First-principles data

Q: What does r²SCAN shifted to the HSE06 gap give for La<sub>2</sub>O<sub>4</sub> (space group #38)?
A: The index of refraction for a-polarized light (589 nm) is 2.05, the real part of the refractive index for E ∥ b at 589 nm is 1.99 and the index of refraction along c at a wavelength of 589 nm is 1.94.

Task: estimate the r²SCAN+U shifted to the HSE06 gap result for MoCoSr<sub>2</sub>O<sub>6</sub> (space group #12).
Answer: index of refraction at 22° to the a-axis for a wavelength of 589 nm 2.47, RI at 589 nm (vibration direction 14° from b) 2.48 and n at 589 nm along the indicatrix axis 20° from the crystallographic c axis 2.49

Task: estimate the r²SCAN shifted to the HSE06 gap result for CuCs<sub>2</sub>Cl<sub>2</sub>F<sub>4</sub> (space group #139).
Answer: refractive index for 589 nm light polarised normal to the c axis 1.61 and index of refraction along c at a wavelength of 589 nm 2.27

Task: estimate the r²SCAN+rVV10 shifted to the HSE06 gap result for aluminium monotelluride (AlTe) (space group #187).
Answer: refractive index for 589 nm light polarised normal to the c axis 3.11 and index of refraction along c at a wavelength of 589 nm 2.92

Task: estimate the r²SCAN+rVV10 shifted to the HSE06 gap result for C<sub>14</sub>H<sub>19</sub>NO<sub>2</sub> (space group #4).
Answer: index of refraction at 47° to the a-axis for a wavelength of 589 nm 1.58, real part of the refractive index for E ∥ b at 589 nm 1.75 and n at 589 nm along the indicatrix axis 27° from the crystallographic c axis 1.84

Experiment gives MgO (Fm-3m) a refractive index of 1.74 (at 589 nm) and a refractive index of 1.735 (at 589 nm).
Q: What does r²SCAN shifted to the HSE06 gap give for magnesia (MgO) (space group #166)?
A: The refractive index for 589 nm light polarised normal to the c axis is 1.72 and the index of refraction along c at a wavelength of 589 nm is 1.71.

Task: estimate the r²SCAN+rVV10 shifted to the HSE06 gap result for C<sub>4</sub>H<sub>6</sub>N<sub>4</sub>O<sub>2</sub> (space group #63).
Answer: index of refraction for a-polarized light (589 nm) 1.71, real part of the refractive index for E ∥ b at 589 nm 1.55 and index of refraction along c at a wavelength of 589 nm 1.74

Q: What does r²SCAN shifted to the HSE06 gap give for sodium pentafluorotellurate(IV) (NaTeF<sub>5</sub>) (space group #62)?
A: The index of refraction for a-polarized light (589 nm) is 1.56, the real part of the refractive index for E ∥ b at 589 nm is 1.56 and the index of refraction along c at a wavelength of 589 nm is 1.47.

Task: estimate the r²SCAN shifted to the HSE06 gap result for PbLi<sub>2</sub>GeSe<sub>4</sub> (space group #8).
Answer: n at 589 nm along the indicatrix axis 53° from the crystallographic c axis 2.95, index of refraction at 14° to the a-axis for a wavelength of 589 nm 3.00 and real part of the refractive index for E ∥ b at 589 nm 3.11

Task: estimate the r²SCAN+rVV10 shifted to the HSE06 gap result for In<sub>2</sub>Li<sub>2</sub>SiSe<sub>6</sub> (space group #9).
Answer: real part of the refractive index for E ∥ b at 589 nm 2.53, index of refraction at 3° to the a-axis for a wavelength of 589 nm 2.58 and refractive index approximately perpendicular to (001) at a wavelength of 589 nm 2.61

Task: estimate the r²SCAN shifted to the HSE06 gap result for cadmium germanium nitride (CdGeN<sub>2</sub>) (space group #122).
Answer: refractive index for 589 nm light polarised normal to the c axis 2.56 and index of refraction along c at a wavelength of 589 nm 2.64

Q: What does r²SCAN+U+rVV10 shifted to the HSE06 gap give for MnTlSbI<sub>6</sub> (space group #149)?
A: The refractive index for 589 nm light polarised normal to the c axis is 2.78 and the index of refraction along c at a wavelength of 589 nm is 2.71.

As measured, As2SeS2 (amorphous) has a refractive index of 2.55 (at 1550 nm).
Task: estimate the r²SCAN+rVV10 shifted to the HSE06 gap result for As<sub>2</sub>SeS<sub>2</sub> (space group #14).
Answer: index of refraction at 589 nm approximately perpendicular to the bc-plane 2.96, real part of the refractive index for E ∥ b at 589 nm 3.37 and n at 589 nm along the indicatrix axis 3° from the crystallographic c axis 3.51

Task: estimate the r²SCAN shifted to the HSE06 gap result for Rb2VO2F3 (space group Pnma).
Answer: index of refraction for a-polarized light (589 nm) 1.66, real part of the refractive index for E ∥ b at 589 nm 1.85 and index of refraction along c at a wavelength of 589 nm 1.61

Q: What does r²SCAN+rVV10 shifted to the HSE06 gap give for C<sub>4</sub>H<sub>2</sub>N<sub>4</sub>S<sub>4</sub> (space group #15)?
A: The real part of the refractive index for E ∥ b at 589 nm is 1.94, the n at 589 nm along the indicatrix axis 40° from the crystallographic c axis is 1.95 and the index of refraction at 30° to the a-axis for a wavelength of 589 nm is 2.23.

Task: estimate the r²SCAN shifted to the HSE06 gap + spin-orbit coupling result for tin ditelluride (SnTe<sub>2</sub>) (space group #122).
Answer: refractive index for 589 nm light polarised normal to the c axis 3.73 and index of refraction along c at a wavelength of 589 nm 3.10

Task: estimate the r²SCAN+rVV10 shifted to the HSE06 gap result for Np<sub>3</sub>Ba<sub>4</sub>S<sub>10</sub> (space group #139).
Answer: refractive index for 589 nm light polarised normal to the c axis 2.63 and index of refraction along c at a wavelength of 589 nm 2.65

Q: What does r²SCAN shifted to the HSE06 gap give for Rb<sub>3</sub>Cs<sub>2</sub>AtO<sub>6</sub> (space group #12)?
A: The index of refraction for a-polarized light (589 nm) is 1.84, the real part of the refractive index for E ∥ b at 589 nm is 1.86 and the index of refraction at 589 nm for light polarized perpendicular to the ab-plane is 1.88.

Task: estimate the r²SCAN+rVV10 shifted to the HSE06 gap result for C<sub>4</sub>H<sub>32</sub>Ca<sub>3</sub>O<sub>26</sub>P<sub>2</sub> (space group #2).
Answer: index of refraction at 37° to the a-axis for a wavelength of 589 nm 1.52, n at 589 nm along the indicatrix axis 30° from the crystallographic c axis 1.56 and RI at 589 nm (vibration direction 34° from b) 1.59

Q: What does r²SCAN+rVV10 shifted to the HSE06 gap give for CaRb<sub>2</sub>I<sub>2</sub>Br<sub>2</sub> (space group #139)?
A: The refractive index for 589 nm light polarised normal to the c axis is 1.78 and the index of refraction along c at a wavelength of 589 nm is 1.81.

Task: estimate the r²SCAN+rVV10 shifted to the HSE06 gap result for BiPbRbBr<sub>6</sub> (space group #163).
Answer: refractive index for 589 nm light polarised normal to the c axis 2.11 and index of refraction along c at a wavelength of 589 nm 2.09

Task: estimate the r²SCAN+rVV10 shifted to the HSE06 gap result for C<sub>7</sub>H<sub>16</sub>ClNO<sub>4</sub> (space group #4).
Answer: real part of the refractive index for E ∥ b at 589 nm 1.60, n at 589 nm along the indicatrix axis 42° from the crystallographic c axis 1.61 and index of refraction at 40° to the a-axis for a wavelength of 589 nm 1.62

Q: What does r²SCAN shifted to the HSE06 gap give for RuK<sub>3</sub>O<sub>3</sub> (space group #63)?
A: The index of refraction for a-polarized light (589 nm) is 1.99, the real part of the refractive index for E ∥ b at 589 nm is 1.90 and the index of refraction along c at a wavelength of 589 nm is 1.86.

Experimentally, ZnFe2O4 (franklinite, Fd-3m) has a refractive index of 2.36 (at 671 nm, approximate, Li light, natural mineral) and a refractive index of 2.36 (at 589 nm).
Q: What does r²SCAN+U shifted to the HSE06 gap give for ZFO (ZnFe<sub>2</sub>O<sub>4</sub>) (space group #160)?
A: The refractive index for 589 nm light polarised normal to the c axis is 2.29 and the index of refraction along c at a wavelength of 589 nm is 2.22.

Task: estimate the r²SCAN+rVV10 shifted to the HSE06 gap result for C<sub>16</sub>H<sub>15</sub>N<sub>3</sub>OS (space group #2).
Answer: RI at 589 nm (vibration direction 30° from b) 1.74, n at 589 nm along the indicatrix axis 42° from the crystallographic c axis 1.84 and n at 589 nm along the indicatrix axis 49° from the crystallographic c axis 1.95

Q: What does r²SCAN+U+rVV10 shifted to the HSE06 gap give for Fe<sub>2</sub>TlBr<sub>8</sub> (space group #12)?
A: The n at 589 nm along the indicatrix axis 37° from the crystallographic c axis is 2.48, the index of refraction at 29° to the a-axis for a wavelength of 589 nm is 2.08 and the real part of the refractive index for E ∥ b at 589 nm is 2.22.

Task: estimate the r²SCAN shifted to the HSE06 gap result for calcium zirconium hexafluoride (CaZrF<sub>6</sub>) (space group #67).
Answer: index of refraction for a-polarized light (589 nm) 1.53, real part of the refractive index for E ∥ b at 589 nm 1.56 and index of refraction along c at a wavelength of 589 nm 1.56

Q: What does r²SCAN+rVV10 shifted to the HSE06 gap give for NpPb<sub>2</sub>Cs<sub>2</sub>S<sub>6</sub> (space group #12)?
A: The refractive index approximately perpendicular to (001) at a wavelength of 589 nm is 2.73, the RI at 589 nm (vibration direction 28° from b) is 3.38 and the index of refraction at 27° to the a-axis for a wavelength of 589 nm is 3.50.

Task: estimate the r²SCAN+U shifted to the HSE06 gap result for CoAgBaF<sub>6</sub> (space group #1).
Answer: index of refraction at 26° to the a-axis for a wavelength of 589 nm 1.65, n at 589 nm along the indicatrix axis 48° from the crystallographic c axis 1.68 and RI at 589 nm (vibration direction 32° from b) 1.73

Task: estimate the r²SCAN+rVV10 shifted to the HSE06 gap result for C<sub>20</sub>H<sub>13</sub>N<sub>3</sub>S (space group #2).
Answer: RI at 589 nm (vibration direction 46° from b) 1.66, n at 589 nm along the indicatrix axis 10° from the crystallographic c axis 2.05 and index of refraction at 37° to the a-axis for a wavelength of 589 nm 2.45

Task: estimate the r²SCAN+rVV10 shifted to the HSE06 gap result for SnInRbAs<sub>2</sub> (space group #12).
Answer: n at 589 nm along the indicatrix axis 16° from the crystallographic c axis 3.65, real part of the refractive index for E ∥ b at 589 nm 5.18 and index of refraction at 16° to the a-axis for a wavelength of 589 nm 5.80

Task: estimate the r²SCAN shifted to the HSE06 gap result for Bi<sub>2</sub>Ag<sub>2</sub>SeS<sub>3</sub> (space group #44).
Answer: index of refraction for a-polarized light (589 nm) 4.13, real part of the refractive index for E ∥ b at 589 nm 3.81 and index of refraction along c at a wavelength of 589 nm 4.41